Computed values

Formula; Space group; Case; experimental value; Theory; Result
K2GeF6; P-3m1; -; -; r²SCAN; "S_vib(50 K) 26.1 J/(mol K); S_vib(100 K) 79.2 J/(mol K); S_vib(200 K) 171.9 J/(mol K); S_vib(298 K) 242.1 J/(mol K); S_vib(600 K) 384.3 J/(mol K); S_vib(1000 K) 495.0 J/(mol K)"
Tm2OS2; P21/c; -; -; r²SCAN; "constant-volume heat capacity at 50 K 27.5 J/(mol K); constant-volume heat capacity at 100 K 62.0 J/(mol K); constant-volume heat capacity at 200 K 97.0 J/(mol K); constant-volume heat capacity at 298 K 110.0 J/(mol K); constant-volume heat capacity at 600 K 120.5 J/(mol K); constant-volume heat capacity at 1000 K 123.0 J/(mol K)"
ZrIr; Cmcm, #63; -; -; r²SCAN; "E_hull 0.0 meV atom⁻¹; E_coh 7.38 eV/atom; N(E_F) 0.33 per eV per atom; γ_band 1.56 mJ/(mol K²); crystallographic density D_x 12.86 g/cm³; energy of formation including the spin-orbit interaction -0.957 eV/atom"
Pr5Ru19P12; P-62m, #189; -; -; r²SCAN; "E_hull 0.0 meV atom⁻¹; N(E_F) 0.45 per eV per atom; γ_band 38.5 mJ/(mol K²); crystallographic density D_x 9.05 g/cm³"
NbZn; P4/mmm, #123; -; -; PET-MAD, harmonic, on a structure that the potential relaxed and DFT didn't; "first phononic band gap edge ratio from a machine-learned interatomic potential (upper/lower, 1 when there is no gap) 1; zero-point energy from a machine-learned potential 30.1 meV atom⁻¹; vibrational entropy at 298 K from a machine-learning potential 67.2 J/(mol K)"
ZrTa2C2; R-3m, #166; -; -; a learned potential, harmonic, on a structure that the potential relaxed and DFT didn't; "first phononic band gap edge ratio from a machine-learned interatomic potential (upper/lower, 1 when there is no gap) 1.81; zero-point energy from a machine-learned potential 65.8 meV atom⁻¹; vibrational entropy at 298 K from a machine-learning potential 103.0 J/(mol K)"
CoNiZnGa; F-43m; -; -; r²SCAN; "E_hull 8 meV atom⁻¹; E_coh 3.66 eV/atom; N(E_F) 0.27 per eV per atom; γ_band 2.56 mJ/(mol K²); crystallographic density D_x 8.91 g/cm³"
BaSr3Ni2; C2/m, #12; -; -; r²SCAN+rVV10; "E_hull 51 meV atom⁻¹; E_coh 2.95 eV/atom; N(E_F) 0.73 per eV per atom; γ_band 10.38 mJ/(mol K²); crystallographic density D_x 3.75 g/cm³"
Fe6CoAl; Cmmm; -; -; r²SCAN; "E_hull 26 meV atom⁻¹; E_coh 4.67 eV/atom; N(E_F) 0.40 per eV per atom; γ_band 7.60 mJ/(mol K²); crystallographic density D_x 7.35 g/cm³"
Cu2AgZn2Al2; C2/m; -; -; r²SCAN; "E_hull 112 meV atom⁻¹; E_coh 3.02 eV/atom; N(E_F) 0.28 per eV per atom; γ_band 4.62 mJ/(mol K²); crystallographic density D_x 7.13 g/cm³"
PtGaSn; F-43m, #216; -; -; r²SCAN; "E_hull 0.0 meV atom⁻¹; E_coh 4.47 eV/atom; N(E_F) 0.30 per eV per atom; γ_band 2.10 mJ/(mol K²); crystallographic density D_x 10.62 g/cm³; energy of formation including the spin-orbit interaction -0.526 eV/atom"
Sc4IrCu2In; R-3m, #166; -; -; r²SCAN; "E_hull 23 meV atom⁻¹; E_coh 4.75 eV/atom; N(E_F) 0.58 per eV per atom; γ_band 10.88 mJ/(mol K²); crystallographic density D_x 6.98 g/cm³; energy of formation including the spin-orbit interaction -0.570 eV/atom"
FeTa4Se8; P63/mmc, #194; -; -; r²SCAN; "E_hull 0.0 meV atom⁻¹; E_coh 5.24 eV/atom; N(E_F) 0.35 per eV per atom; γ_band 10.8 mJ/(mol K²); crystallographic density D_x 8.69 g/cm³; energy of formation including the spin-orbit interaction -0.871 eV/atom"
LuZrPd2Sb2; P-3m1, #164; -; -; PBEsol+DMFT; coefficient of the T-linear term in the electronic heat capacity 7.518 mJ/(mol K²)
CaSc4Pd5; P4/mmm; -; -; r²SCAN; "E_hull 0.0 meV atom⁻¹; E_coh 4.74 eV/atom; N(E_F) 0.53 per eV per atom; γ_band 12.4 mJ/(mol K²); crystallographic density D_x 6.70 g/cm³"
Zr2Ni2Ga; P4/mbm, #127; -; -; r²SCAN; "E_hull 25 meV atom⁻¹; E_coh 5.28 eV/atom; N(E_F) 0.58 per eV per atom; γ_band 6.85 mJ/(mol K²); crystallographic density D_x 7.65 g/cm³"
CuPt2S4; P2/m, #10; -; -; r²SCAN; "S_vib(50 K) 17.5 J/(mol K); S_vib(100 K) 56.7 J/(mol K); S_vib(200 K) 132.3 J/(mol K); S_vib(298 K) 191.1 J/(mol K); S_vib(600 K) 305.2 J/(mol K); S_vib(1000 K) 392.7 J/(mol K)"
ZrPd3; I4/mmm, #139; (100) surface plane, film thickness 4.0 Å; -; PBEsol+DMFT; coefficient of the T-linear term in the electronic heat capacity 5.340 mJ/(mol K²)
Tl3MnO6; R-3, #148; -; -; r²SCAN; "E_hull 67 meV atom⁻¹; E_coh 3.74 eV/atom; N(E_F) 0.18 per eV per atom; γ_band 4.1 mJ/(mol K²); crystallographic density D_x 9.32 g/cm³; energy of formation including the spin-orbit interaction -1.058 eV/atom"
Ba5Pd6Ge6; Im-3m, #229; -; -; r²SCAN; "E_hull 72 meV atom⁻¹; E_coh 4.13 eV/atom; N(E_F) 0.43 per eV per atom; γ_band 17.2 mJ/(mol K²); crystallographic density D_x 7.09 g/cm³"
CaSc2O4; Pnma, #62; -; volume 12.20 Å³/atom (diffraction), density 3.89 g/cm³; r²SCAN; "300 K volume 11.89 Å³ per atom; theoretical density at a temperature of 300 K 3.87 g/cm³; bulk modulus K_0 in the static approximation 156 GPa; 0 K bulk modulus 152 GPa; 300 K bulk modulus 150 GPa; constant-pressure heat capacity at 300 K 140.0 J/(mol K)"
SrPd5Si3; Cmcm, #63; -; -; r²SCAN; "E_hull 14 meV atom⁻¹; E_coh 4.77 eV/atom; N(E_F) 0.36 per eV per atom; γ_band 7.65 mJ/(mol K²); crystallographic density D_x 7.49 g/cm³"
PdAgZn6; P-6m2, #187; -; -; r²SCAN; "E_hull 31 meV atom⁻¹; E_coh 2.16 eV/atom; N(E_F) 0.26 per eV per atom; γ_band 4.96 mJ/(mol K²); crystallographic density D_x 8.80 g/cm³"
Mg2SiO4; Pnma; -; heat capacity 118.5 J/(mol K) (298 K); a learned potential, quasi-harmonic to first order, at constant pressure, without any electrons' part, on a structure that the potential relaxed and DFT didn't; heat capacity at constant pressure at 300 K by a learned potential 117.6 J/(mol K)
LuNi4P2; P42/mnm, #136; -; -; r²SCAN, harmonic, at constant volume; molar heat capacity at constant volume at 298 K (harmonic, r²SCAN) 157.5 J/(mol K)
L10 NbIr; -; -; -; PBEsol+DMFT; coefficient of the T-linear term in the electronic heat capacity 4.038 mJ/(mol K²)
stannite Cu2CdSnS4; I-42m, #121; element: Sn; -; PBEsol, harmonic, at constant volume; constant-volume heat capacity at 298 K (PBEsol, harmonic approximation) 183.2 J/(mol K)
ZrGa2; Cmmm, #65; -; -; r²SCAN; "constant-volume heat capacity at 50 K 21.3 J/(mol K); constant-volume heat capacity at 100 K 49.5 J/(mol K); constant-volume heat capacity at 200 K 66.6 J/(mol K); constant-volume heat capacity at 298 K 71.1 J/(mol K); constant-volume heat capacity at 600 K 73.8 J/(mol K); constant-volume heat capacity at 1000 K 74.4 J/(mol K)"
LaPt4Ga6; P-6m2; -; -; r²SCAN; "E_hull 8 meV atom⁻¹; E_coh 4.81 eV/atom; N(E_F) 0.37 per eV per atom; γ_band 9.7 mJ/(mol K²); crystallographic density D_x 11.68 g/cm³; energy of formation including the spin-orbit interaction -0.824 eV/atom"
Ti4W5; P-3m1, #164; -; -; PBEsol+DMFT; coefficient of the T-linear term in the electronic heat capacity 29.187 mJ/(mol K²)
YScW2N6; C2/c, #15; -; -; r²SCAN; "constant-volume heat capacity at 50 K 30 J/(mol K); constant-volume heat capacity at 100 K 79 J/(mol K); constant-volume heat capacity at 200 K 146 J/(mol K); constant-volume heat capacity at 298 K 182 J/(mol K); constant-volume heat capacity at 600 K 225 J/(mol K); constant-volume heat capacity at 1000 K 240 J/(mol K)"
DyMg3; Fm-3m, #225; -; -; r²SCAN; "E_hull 0.0 meV atom⁻¹; N(E_F) 0.46 per eV per atom; γ_band 4.28 mJ/(mol K²); crystallographic density D_x 4.04 g/cm³"